{"formula": "WMo2C2O2", "sg": "R-3m", "xc": "r2SCAN+rVV10, harmonic, at constant volume", "r²SCAN-calculated harmonic lattice heat capacity Cv at 298 K [J/(mol K)]": 119.7}
{"formula": "CaMgAlPN4", "sg": "P31", "xc": "r2SCAN, harmonic, at constant volume", "r²SCAN-calculated harmonic lattice heat capacity Cv at 298 K [J/(mol K)]": 128.0}
{"formula": "LaIr2Ge2", "sg": "P4/nmm", "xc": "r2SCAN, harmonic, at constant volume", "r²SCAN-calculated harmonic lattice heat capacity Cv at 298 K [J/(mol K)]": 119.0}
{"formula": "CdInAsS", "sg": "R3m", "xc": "r2SCAN+rVV10, harmonic, at constant volume", "r²SCAN-calculated harmonic lattice heat capacity Cv at 298 K [J/(mol K)]": 94.0}
{"formula": "Sc3AlN2", "sg": "P63/mmc", "xc": "r2SCAN, harmonic, at constant volume", "r²SCAN-calculated harmonic lattice heat capacity Cv at 298 K [J/(mol K)]": 120.6}
{"formula": "Y3InO6", "sg": "R-3", "xc": "r2SCAN, harmonic, at constant volume", "r²SCAN-calculated harmonic lattice heat capacity Cv at 298 K [J/(mol K)]": 201}
{"formula": "K2BeGeS4", "sg": "C2", "xc": "r2SCAN, harmonic, at constant volume", "r²SCAN-calculated harmonic lattice heat capacity Cv at 298 K [J/(mol K)]": 176.8}
{"formula": "V2SiC", "sg": "P63/mmc", "xc": "r2SCAN, harmonic, at constant volume", "r²SCAN-calculated harmonic lattice heat capacity Cv at 298 K [J/(mol K)]": 75.2}
{"formula": "TaTe4", "sg": "P4/ncc", "xc": "r2SCAN+rVV10, harmonic, at constant volume", "r²SCAN-calculated harmonic lattice heat capacity Cv at 298 K [J/(mol K)]": 121.0}
{"formula": "α-vanadium(V) oxide (V2O5)", "experimental value": "heat capacity 127.7 J/(mol K) (298.15 K, evaluated compilation)", "xc": "r2SCAN+rVV10, harmonic, at constant volume", "r²SCAN-calculated harmonic lattice heat capacity Cv at 298 K [J/(mol K)]": 123.9}
{"formula": "spinel MgRh2O4", "sg": "Fd-3m", "xc": "r2SCAN, harmonic, at constant volume", "r²SCAN-calculated harmonic lattice heat capacity Cv at 298 K [J/(mol K)]": 126.7}
{"formula": "Ca3Pt2", "sg": "R-3", "xc": "r2SCAN, harmonic, at constant volume", "r²SCAN-calculated harmonic lattice heat capacity Cv at 298 K [J/(mol K)]": 120.0}
{"formula": "corundum-type Mg4Ta2O9", "case": "element: Mg", "xc": "r2SCAN, harmonic, at constant volume", "r²SCAN-calculated harmonic lattice heat capacity Cv at 298 K [J/(mol K)]": 276}
{"formula": "LaPt3Al2", "sg": "P6/mmm", "xc": "r2SCAN, harmonic, at constant volume", "r²SCAN-calculated harmonic lattice heat capacity Cv at 298 K [J/(mol K)]": 139.2}
{"formula": "Pb2Be4O7", "sg": "P63mc", "xc": "r2SCAN, harmonic, at constant volume", "r²SCAN-calculated harmonic lattice heat capacity Cv at 298 K [J/(mol K)]": 212}
{"formula": "ZrTa2", "sg": "I4/mmm", "xc": "r2SCAN, harmonic, at constant volume", "r²SCAN-calculated harmonic lattice heat capacity Cv at 298 K [J/(mol K)]": 72.9}
{"formula": "Mo5Ge3", "sg": "I4/mcm", "xc": "r2SCAN, harmonic, at constant volume", "r²SCAN-calculated harmonic lattice heat capacity Cv at 298 K [J/(mol K)]": 185.6}
{"formula": "TlAgI2", "sg": "I4/mcm", "xc": "r2SCAN+rVV10, harmonic, at constant volume", "r²SCAN-calculated harmonic lattice heat capacity Cv at 298 K [J/(mol K)]": 98.8}
{"formula": "Cd3BeTe4", "sg": "P-43m", "xc": "r2SCAN, harmonic, at constant volume", "r²SCAN-calculated harmonic lattice heat capacity Cv at 298 K [J/(mol K)]": 189.6}
{"formula": "K3BaNb4O12", "sg": "Im-3m", "xc": "r2SCAN, harmonic, at constant volume", "r²SCAN-calculated harmonic lattice heat capacity Cv at 298 K [J/(mol K)]": 406}
{"formula": "Be3In2Te4", "sg": "I-4m2", "xc": "r2SCAN, harmonic, at constant volume", "r²SCAN-calculated harmonic lattice heat capacity Cv at 298 K [J/(mol K)]": 199.8}
{"formula": "MnFe8", "sg": "I4/mmm", "xc": "r2SCAN, harmonic, at constant volume", "r²SCAN-calculated harmonic lattice heat capacity Cv at 298 K [J/(mol K)]": 204.3}
{"formula": "NaAuIn2", "sg": "Cmcm", "xc": "r2SCAN, harmonic, at constant volume", "r²SCAN-calculated harmonic lattice heat capacity Cv at 298 K [J/(mol K)]": 97.2}
{"formula": "TiGe", "sg": "Pnma", "xc": "r2SCAN, harmonic, at constant volume", "r²SCAN-calculated harmonic lattice heat capacity Cv at 298 K [J/(mol K)]": 45.4}
{"formula": "CdGa2GeAs4", "sg": "I-42m", "xc": "r2SCAN+rVV10, harmonic, at constant volume", "r²SCAN-calculated harmonic lattice heat capacity Cv at 298 K [J/(mol K)]": 186.4}
{"formula": "chromium dioxide (CrO2)", "sg": "Pbcn", "xc": "r2SCAN, harmonic, at constant volume", "r²SCAN-calculated harmonic lattice heat capacity Cv at 298 K [J/(mol K)]": 54.0}
{"formula": "Ta3W2B12", "sg": "R-3m", "xc": "r2SCAN, harmonic, at constant volume", "r²SCAN-calculated harmonic lattice heat capacity Cv at 298 K [J/(mol K)]": 262}
{"formula": "TaNbSe6", "sg": "Pm", "xc": "r2SCAN+rVV10, harmonic, at constant volume", "r²SCAN-calculated harmonic lattice heat capacity Cv at 298 K [J/(mol K)]": 188.8}
{"formula": "Zr5Sb4", "sg": "P63/mcm", "xc": "r2SCAN, harmonic, at constant volume", "r²SCAN-calculated harmonic lattice heat capacity Cv at 298 K [J/(mol K)]": 215.1}
{"formula": "Cr3S4", "sg": "I41/amd", "xc": "r2SCAN, harmonic, at constant volume", "r²SCAN-calculated harmonic lattice heat capacity Cv at 298 K [J/(mol K)]": 154.0}
{"formula": "Ag2HgSnSeS3", "sg": "Cm", "xc": "r2SCAN+rVV10, harmonic, at constant volume", "r²SCAN-calculated harmonic lattice heat capacity Cv at 298 K [J/(mol K)]": 187.2}
{"formula": "MgZn3O4", "sg": "I4/mmm", "xc": "r2SCAN, harmonic, at constant volume", "r²SCAN-calculated harmonic lattice heat capacity Cv at 298 K [J/(mol K)]": 164.8}